Simulation summary

| Formula | Space group | Case | measured | Method | Result |
|---|---|---|---|---|---|
| CuPPtTe2 | Cmc21 | - | - | PBEsol | average volume per atom 21 Å³/atom |
| 1T-palladium diselenide | - | at 15 GPa | - | PBEsol | density of states within about 0.2 eV of the Fermi energy 0.406 states/eV per atom; average Fermi velocity 6.484 10⁵ m/s |
| CoPtNi2Al4 | P4mm | - | - | SevenNet-0 (machine-learned potential) | shear modulus (VRH average) 28.81 GPa; Hill Young's modulus E_H 81.76 GPa; elastic modulus C11 181.2 GPa; elastic modulus C12 158.6 GPa; elastic modulus C13 160.1 GPa; elastic modulus C33 202.3 GPa |
| NiPt6V2 | Fmmm | - | - | r2SCAN | modulus of the nickel nuclear quadrupole coupling e²Qq/h 4.55 MHz; highest-frequency Ni NQR line 2.37 MHz |
| P-copper(I) tetrathiomolybdate | - | conduction electrons | - | HSE06 with spin–orbit coupling | maximum power factor per unit relaxation time (PF/τ) for Seebeck magnitudes ≥ 100 μV/K at 300 K 12 ×10¹⁰ W/(m K² s) |
| C42H30N2O2 | P-1 | - | - | r²SCAN+rVV10 | E(VB) − E(VB−1) 0.07 eV |
| Ir3Pu5 | I4/mcm | - | - | r2SCAN | largest spin magnetic moment in an atom-centered sphere 4.79 μB; energy by which the best altermagnetic configuration is favored over the best non-altermagnetic one -47 meV per magnetic atom |
| InNb3O6 | Cmcm | - | - | r2SCAN | largest local moment 0.23 μB; magnetization 0.00 T; abs(P(E_F)) 0.00 %; energy of the lowest non-ferromagnetic order relative to the ferromagnetic state -10 meV per magnetic atom |
| Br6CeMn | P-31m | - | - | r²SCAN+U+rVV10 | valence-band effective DOS at 300 K 5.5e+20 cm^-3; VB1–VB2 splitting in the spin channel of the VBM 0.00 eV; energy separation between the spin-up and spin-down valence-band maxima 0.21 eV |
| Cu2PbS4Si | P3221 | - | - | r²SCAN shifted to the HSE06 gap with spin–orbit coupling | ordinary index n_o at 589 nm (E ⊥ c) 3.15; refractive index for 589 nm light polarised parallel to the c-axis 3.24 |
| Ba2CrTaO6 | Fm-3m | - | - | r²SCAN+U | ratio of bulk modulus to shear modulus 1.54; longitudinal wave velocity 6.50 km s⁻¹; transverse sound velocity 3.84 km s⁻¹; mean acoustic wave velocity 4.25 km s⁻¹; Debye temperature 537 K; minimum phonon thermal conductivity 1.4 W/(m K) |
| AsAu4BiIn2 | Fmmm | on the lattice of In2Au4SbBi | - | PBEsol | average distance from each atom to its closest neighbor 2.786 Å; average distance from the As site to its 6 nearest neighbors 2.792 Å |
| C2Ti2V | C2/m | - | - | r2SCAN | vibrational contribution to the free energy at 50 K 76 meV/atom; vibrational contribution to the free energy at 100 K 75 meV/atom; vibrational contribution to the free energy at 200 K 70 meV/atom; vibrational contribution to the free energy at 298 K 58 meV/atom; vibrational contribution to the free energy at 600 K -14 meV/atom; vibrational contribution to the free energy at 1000 K -162 meV/atom |
| AgPrSn | P63mc | - | - | HSE06 | ratio of a-axis electrical conductivity to relaxation time at 300 K without doping 70 ×10¹⁸ per Ω m s; ratio of a-axis electrical conductivity to relaxation time at 600 K without doping 71 ×10¹⁸ per Ω m s; ratio of a-axis electrical conductivity to relaxation time at 900 K without doping 72 ×10¹⁸ per Ω m s; conductivity-to-relaxation-time ratio (undoped, c direction, 300 K) 25 ×10¹⁸ per Ω m s; conductivity-to-relaxation-time ratio (undoped, c direction, 600 K) 27 ×10¹⁸ per Ω m s; conductivity-to-relaxation-time ratio (undoped, c direction, 900 K) 30 ×10¹⁸ per Ω m s |
| CoIr5V6 | C2/m | - | - | r2SCAN | density of states at the Fermi level with spin-orbit coupling 0.52 per eV per atom; cohesive energy per atom with spin-orbit coupling (SOC) 5.86 eV atom⁻¹ |
| Nb5Si3 (pentaniobium trisilicide) | I4/mcm | at 4 GPa | Nb5Si3 (I4/mcm) at ambient pressure: volume = 15.91 Å³/atom (diffraction) | PBEsol | average volume per atom 16 Å³/atom |